DFT results

| compound | symmetry | case | functional | remark | calculated band gap [eV] | experiment |
|---|---|---|---|---|---|---|
| trigonal MgO3Zn2 | P-3m1, trigonal | (11-20) slab, slab thickness = 6.0 Å | HISS | - | 3.04 | MgO3Zn2 (alloy, P63mc): band gap 3.99 eV (film, optical transmission) |
| monoclinic C2LaLiO6 | C2/c, monoclinic | - | HSE06 hybrid DFT | - | 6.92 | - |
| rhombohedral C6Ca2MgN6O6 | R-3, rhombohedral | - | vdW-DF2 | - | 4.18 | - |
| tetragonal CsGeScSe4 | I-4, tetragonal | - | HSE06 hybrid DFT | - | 3.15 | - |
| monoclinic F5PuZn | C2/c, monoclinic | - | HSE06 hybrid DFT | - | 3.89 | - |
| Fe2Ga3 | P-3m1 | - | r2SCAN meta-GGA | - | 0.00 | - |
| monoclinic Fe4Pd2Pt3 | C2/m, monoclinic | - | HSE06 hybrid DFT | - | 0.00 | - |
| monoclinic C3Cr2Si3V4 | C2/c, monoclinic | - | r2SCAN meta-GGA | - | 0.00 | - |
| BaHfZnAs3 | P21/m | - | HSE06 hybrid DFT | - | 0.00 | - |
| rhombohedral PPb | R-3m, rhombohedral | - | MGGAC | - | 0.00 | - |
| CdInAsS | R3m | +1.5% uniaxial strain along [0001], other dimensions held | DFT-LDA | - | 0.00 | - |
| CuPN2 | I-42d | +1.6% biaxial strain in the (100) plane | GW (G₀W₀@HSE06) | - | 3.40 | - |
| K5Ag8TbF32 | P422 | start: r²SCAN | GW (G₀W₀@r²SCAN) | 4f levels left out | 5.91 | - |
| YNb2O5N | P1 | - | HSE06 hybrid DFT | - | 3.92 | - |
| Ag2HgGeSe4 | I-42m | - | HSE06 hybrid DFT | - | 0.51 | - |
| orthorhombic Ca4Pd3Si | Pmm2, orthorhombic | - | r2SCAN meta-GGA | - | 0.00 | - |
| trigonal Cu3P2Y | P-3m1, trigonal | - | HSE06 hybrid DFT | - | 0.00 | - |
| In4As3P | Pmm2 | - | HSE06 hybrid DFT | - | 0.64 | - |
| tetragonal Ba2CuO4 | I4/mmm, tetragonal | - | r2SCAN meta-GGA | - | 0.00 | - |
| tetragonal RuV5 | P4/mmm, tetragonal | - | BEEF-vdW | - | 0.00 | - |
| hexagonal GaPtZr | P63/mmc, hexagonal | +0.75% [11-20] uniaxial strain | DFT (PBEsol) | - | 0.00 | - |
| rhombohedral C4Cl6 | R-3m, rhombohedral | at p = 4.5 GPa | DFT-LDA | - | 2.85 | - |
| cubic perovskite F3NiTl | - | +1% biaxial strain parallel to (110) | HSE06 hybrid DFT | - | 4.40 | - |
| Cu2TiTe3 | C2/m | - | HSE06 hybrid DFT | - | 0.40 | - |
| orthorhombic Ag5Pt | Pmmm, orthorhombic | - | HSE06 hybrid DFT | - | 0.00 | - |
| tetragonal Cl8CrNa6 | I4/mmm, tetragonal | - | r²SCAN+U | - | 1.46 | - |
| orthorhombic AgCs4I3 | Cmmm, orthorhombic | at p = 2 GPa | HISS+SOC | - | 2.61 | - |
| C5H8CuO5 | P21/c | - | HSE06 hybrid DFT | - | 4.26 | - |
| orthorhombic Bi2SbTi3 | Cmcm, orthorhombic | at the lattice parameters of Hf3Bi2Sb | HSE12s | - | 0.00 | - |
| triclinic C6H22CuN4O8 | P-1, triclinic | - | HSE06 hybrid DFT | - | 4.00 | - |
| tetragonal AlNiRuTi | P4mm, tetragonal | - | rSCAN | - | 0.00 | - |
| tetragonal AgAlCu2 | P4mm, tetragonal | - | DFT (PBEsol) | - | 0.00 | - |